Simulation summary

Measurements on V2C (Pbcn) find a volume of 10.99 Å³/atom (diffraction). When V2C (space group Pbcn) is calculated with r2SCAN0, the volume is 10.5 Å³/atom. Measurements on MgB4O5(OH)4·7H2O (P-1) find a volume of 8.56 Å³/atom (diffraction). We ran r2SCAN+rVV10 on hungchaoite (MgB4O5(OH)4·7H2O) and found that its volume is 8.2 Å³/atom. We ran DFT-r2SCAN on Sc2ZrRu3Si3 (space group Amm2) and found that its volume is 15.5 Å³/atom. We ran EAM (force field) on tetragonal TiTa2Mo5 (space group I4/mmm, tetragonal) (+0.8% uniaxial strain along [110]) and found that its volume is 16.3 Å³/atom. When orthorhombic TiMo3Se6Te2 (space group Imm2, orthorhombic) is calculated with r2SCAN+D3(BJ), the volume is 22.0 Å³/atom. We ran DFT-r2SCAN on orthorhombic MgZr3N (space group Cmcm, orthorhombic) and found that its volume is 18.7 Å³/atom. When cubic Mg3HgTe4 (space group P-43m, cubic) is calculated with r2SCAN+rVV10, the volume is 33.7 Å³/atom. When Sc4PTe4 (space group C2/m) is calculated with DFT-PBEsol, the volume is 24.7 Å³/atom. We ran r2SCAN+rVV10 on rhombohedral La4Ir2Te (space group R-3m, rhombohedral) and found that its volume is 31.3 Å³/atom. We ran DFT-r2SCAN on SrMg9Al3 (space group C2/m) and found that its volume is 22.6 Å³/atom. We ran GFN1-xTB (tight binding) on AlB4N5 (space group I-4) (at 6 GPa) and found that its volume is 6.8 Å³/atom. We ran DFT-r2SCAN on orthorhombic Y2Au5Zn5 (space group Pmmm, orthorhombic) and found that its volume is 18.2 Å³/atom. When cubic ZrPdCuIn (space group F-43m, cubic) is calculated with DFT-PBEsol, the volume is 16.8 Å³/atom. When monoclinic K3Na3FeCl8 (space group C2/m, monoclinic) is calculated with r2SCAN+U+rVV10, the volume is 26.4 Å³/atom. When (C2H6)(CH4)(HCl)2(PBrF2) (space group P-1) is calculated with r2SCAN+rVV10, the volume is 13.2 Å³/atom. We ran r2SCAN+D3(BJ)+SOC on full-Heusler HfPd2Sn (-0.8% biaxial strain in the (001) plane) and found that its volume is 17.4 Å³/atom. Experiment gives unstrained Ga2Se2Te (I41md) a volume of 28.26 Å³/atom (diffraction). We ran DFT-HSE06 on tetragonal Ga2Se2Te (space group I41md, tetragonal) (-1.5% biaxial strain in the (001) plane) and found that its volume is 28.7 Å³/atom. We ran DFT-PBEsol on InGaB2N4 (space group P3m1) and found that its volume is 9.4 Å³/atom. When SrGa2O4 (P21/c) is measured, the volume is 14.42 Å³/atom (diffraction). We ran DFT-r2SCAN on monoclinic strontium gallate (SrGa2O4) (space group P21, monoclinic) and found that its volume is 14.5 Å³/atom. When monoclinic Re4Si7 (space group Cm, monoclinic) is calculated with optB86b-vdW, the volume is 13.8 Å³/atom. We ran r2SCAN+rVV10 on orthorhombic La3SbN (space group Cmmm, orthorhombic) and found that its volume is 26.1 Å³/atom. Experiment gives YAu2In (Fm-3m) a volume of 20.58 Å³/atom (diffraction). We ran vdW-DF2 on Heusler YAu2In and found that its volume is 23.9 Å³/atom. When orthorhombic Pa2Se4Cl (space group Ima2, orthorhombic) is calculated with r2SCAN+rVV10, the volume is 28.0 Å³/atom. When LuScCCl2 (space group P3m1) is calculated with r2SCAN+rVV10, the volume is 19.1 Å³/atom.